First-principles data

| Formula | Symmetry | Case | Method | Remark | Result | experiment |
|---|---|---|---|---|---|---|
| C12H24Ba2Cl2N4NiO18 | P-1, #2 | - | DFT-HSE06 | - | sizes of the largest moments within atomic spheres (Ni) 1.71 μB | - |
| Ti5NbC3 | C2/m, #12 | - | r2SCAN+rVV10 | - | work of adhesion to MgO(001) by r2SCAN+rVV10 1.84 J/m²; wetting ratio with MgO(001) by r2SCAN+rVV10 0.31 | - |
| Ce2AlVO6 | P2_1/c, #14 | - | r2SCAN+U | - | electron mass (at 15° from c) 3.9 m_e; electron mass (at 15° from the normal to the bc plane) 7.8 m_e; electron mass (along b) 12 m_e | - |
| SrPtIrO6 | P312 | - | DFT-r2SCAN | - | volume 14.1 Å³ per atom | - |
| RhPt5Cu2 | Pbam, #55 | - | DFT-r2SCAN | - | volume 14.2 Å³ per atom | - |
| Cd2TeSe | P-4m2 | - | r2SCAN+rVV10 | - | gap slope with pressure 44.6 meV/GPa; calculated gap slope with log volume -2.14 eV; calculated least direct gap slope with log volume -2.14 eV; hydrostatic bulk modulus 47.9 GPa | - |
| amorphous Ge19In16As5Se60 | - | - | r2SCAN+rVV10 | a learned potential made the glass; this method failed its lab check; its conductivities tend to be low | Allen-Feldman thermal conductivity (100 K) 0.156 W/(m K); Allen-Feldman thermal conductivity (150 K) 0.168 W/(m K); Allen-Feldman thermal conductivity (200 K) 0.173 W/(m K); Allen-Feldman thermal conductivity (250 K) 0.175 W/(m K); Allen-Feldman thermal conductivity (400 K) 0.178 W/(m K); Allen-Feldman thermal conductivity (500 K) 0.179 W/(m K) | - |
| Lu2Cu(SO4)2(TeO3)2 | P-1, #2 | - | r2SCAN+U | - | field gradient Vzz (Lu) -12.7 ×10²¹ V/m²; field gradient's asymmetry (Lu) 0.82; quadrupole coupling size (Lu) 1072 MHz; highest NQR line (Lu) 213 MHz; field gradient Vzz (Cu) -18.5 ×10²¹ V/m²; field gradient's asymmetry (Cu) 0.15 | - |
| (001) BaAuGa2 surface | Cmcm, #63 | 7.2 Å slab | PET-MAD-S 1.6 (machine-learned potential) | - | surface energy 0.69 J/m² | - |
| Sr3W2O9 | C2/c, #15 | holes | HSE06+SOC | - | Seebeck coefficient at 900 K (doping 1e+18 per cm³) 818 μV/K; Seebeck coefficient at 900 K (doping 1e+19 per cm³) 619 μV/K; Seebeck coefficient at 900 K (doping 1e+20 per cm³) 421 μV/K; Seebeck coefficient at 900 K (doping 1e+21 per cm³) 224 μV/K | - |
| copper selenate | Pnma, #62 | - | DFT-r2SCAN | - | bulk over shear modulus 2.10; longitudinal sound speed 4.70 km/s; transverse sound speed 2.54 km/s; mean sound speed 2.83 km/s; Debye temperature 364 K; minimum lattice thermal conductivity 1.0 W/(m K) | - |
| C4H6FeO6 | P2_12_12_1, #19 | - | r2SCAN+U+rVV10 | - | bulk modulus 36 GPa | - |
| Zr3S4Te2 | P-3m1, #164 | at 1.5 GPa | DFT-HSE06 | - | density of states within about 0.2 eV of the Fermi level 0.145 states/eV per atom | - |
| amorphous Co69B19W12 | - | - | DFT-r2SCAN | a learned potential made the glass | density 10.333 g/cm³; mean coordination 12.09; mean bond length 2.450 Å; formation energy 0.092 eV/atom | - |
| Ba2Ir2In | Immm, #71 | - | DFT-r2SCAN | - | resistivity times mean free path along worst axis 65.1 ×10⁻¹⁶ Ω m² | - |
| ScCuIn | P-6m2, #187 | - | DFT-r2SCAN | - | plasma frequency 4.89 eV; rms Fermi velocity 5.39 ×10⁵ m/s; resistivity times mean free path 11.8 ×10⁻¹⁶ Ω m²; lowest plasma frequency 3.95 eV; highest plasma frequency 6.37 eV; resistivity times mean free path along best axis 7.22 ×10⁻¹⁶ Ω m² | - |
| Mg2Ni3In3 | P63/mcm | Ge substituting for In, 1 in 12 | DFT-PBEsol | - | density of states within about 0.4 eV of the Fermi level 0.373 states/eV per atom | - |
| Si2CO2 | P2_1, #4 | - | r2SCAN+rVV10 | - | density 2.71 g/cm³; energy above competing phases 323 meV/atom; cohesive energy 6.25 eV/atom | - |
| Cu2SiSeS2 | Imm2, #44 | S_{Se} center, Δμ at the growth limit of lowest defect ΔHf | r2SCAN with HSE06 band edges | - | formation energy with Fermi level at valence band top (charge 0) 0.15 eV; formation energy with Fermi level at valence band top (charge -1) 1.88 eV; formation energy with Fermi level at valence band top (charge -2) 3.49 eV | - |
| CIN | P4/nmm, #129 | - | DFT (LDA) | without LO-TO splitting | highest zone-center phonon 2192 cm⁻¹ | CIN (R3m): highest zone-centre phonon = 2172 cm⁻¹ (78 K, Raman) |
| Ba2IrRuIn4 | Amm2, #38 | - | BLYP | doubtful: it includes the strain energy of another functional's geometry | formation energy -0.29 eV per atom | - |
| Pd2Ir2S5 | P1, #1 | - | r2SCAN+rVV10 | - | density 8.18 g/cm³; energy above competing phases 98 meV/atom; cohesive energy 4.78 eV/atom; states at Fermi level 0.18 per eV per atom | - |
| MgIr2O6 | P-421m | - | LAK | doubtful: it includes the strain energy of another functional's geometry | formation energy -1.37 eV per atom | - |
| SrGa2SiO6 | C2/c, #15 | - | DFT-r2SCAN | - | energy above hull 60 meV/atom; cohesive energy 5.54 eV/atom; density 4.29 g/cm³ | - |